DFT results

Formula; Space group; System; Theory; Result; lab value
MgB2GeN4; I-42m; -1.2% uniaxial strain along [100]; r²SCAN; "wavenumber of the lowest-lying optical phonon at the Brillouin zone centre (negative if imaginary) 323.2 cm⁻¹; direction-averaged optical dielectric constant 5.027; orientationally averaged refractive index in the long-wavelength limit 2.242"; -
ZnGa2Ge3Te2; C2; -; HSE; "theoretical Eg^dir 0.81 eV; theoretical band-gap energy (incl. SOC) 0.61 eV"; -
HfTiSi; P4/nmm; +1.6% uniaxial strain along [110]; GGA-PBEsol; "electronic density of states near the Fermi level (within about 0.2 eV) 0.814 states/eV per atom; strain energy per atom 2.832 meV/atom; uniaxial normal stress (compression negative) 3.496 GPa"; -
Cs4HCl2Br; P2/m; -; r²SCAN; ΔEf -1.7 eV atom⁻¹; -
film of FeSe2(001) [Pnnm] on GaSe(0001) [P6_3/mmc]; -; -; r2SCAN+rVV10; "W_sep 0.26 J/m²; shortest nearest-neighbor distance across the interface 3.41 Å; interface dipole Δ 0.13 eV"; -
GaAl4P4Bi; R3m; -; GGA-PBEsol; "C33 139.6 GPa; C44 26.07 GPa; Poisson's ratio (Hill) 0.307; polycrystalline longitudinal sound velocity 5.496 km s⁻¹; transverse sound velocity vt of the polycrystalline aggregate 2.900 km s⁻¹; ΘD (elastic) 343.3 K"; -
VFe2Ir; P4/mmm; -; r²SCAN; "unscreened intraband plasma energy 4.90 eV; smallest principal Drude plasma energy ħω_p 4.84 eV; energy of the lowest-lying plasmon 21.10 eV; solar absorptance of an opaque sample 37 %; daylight transmittance of a 10 nm film 9 %; hyperbolic spectral bandwidth Δ(ħω) 0.00 eV"; -
La2Au4InAl3; P-4m2; -; r²SCAN; "hyperbolic spectral bandwidth Δ(ħω) 0.00 eV; average interband dielectric loss factor ε″ over the 800–2500 nm band 29"; -
Mg5ZrZn6; Cmmm; -; r²SCAN; "color coordinate L* 85; colour parameter a* 0.00; b* value 1; metric chroma C*ab 1"; -
V2CGe; R3m; (11-20) surface, 8.8 Å film; GGA-PBEsol; electronic density of states near the Fermi level (within about 0.2 eV) 0.792 states/eV per atom; -
film of Pd2Si(0001) [P-62m] on LaGa2(0001) [P6/mmm]; -; -; r2SCAN+rVV10; "W_sep 2.68 J/m²; shortest nearest-neighbor distance across the interface 2.77 Å; contact potential difference Φ(Pd2Si) − Φ(LaGa2) 1.24 eV"; -
HgCd2Se2S; Cmc2_1; In dopant on a Cd site; HSE; "donor level (+1/0) above Ev 1.20 eV; donor level (+1/0) below Ec 0.00 eV"; -
Sr4NF5; Immm; -; r²SCAN; "2p orbital population per N atom (occupied states) 4.9; DOS-weighted average of E − E_VBM over occupied N 2p states -0.46 eV; 2p orbital population per F atom (occupied states) 5.8; DOS-weighted average of E − E_VBM over occupied F 2p states -5.92 eV"; -
Ba3Fe3NbSi2O14; P321; -; HSE; "maximum magnitude of the atomic-sphere moment μ(Fe) 3.85 μ_B; maximum magnitude of the atomic-sphere moment μ(O) 0.15 μ_B"; ordered moment 4.04 μB (for Fe, 1.5 K, neutron powder diffraction)
LaNi3Al9; R32; (0001) surface, terminated by La2Al3 over 3 Al and, on the other side, terminated by 3 Al over 3 Ni; r²SCAN; "γ_avg 1.50 J/m²; isotropic part of the mean tensile surface stress 1.4 N/m"; -
PbS(100) [Fm-3m]/BP(110) [F-43m] heterointerface; -; -; r2SCAN+rVV10 with HSE06 band edges; barrier height for holes going from PbS to BP 0.682 eV; -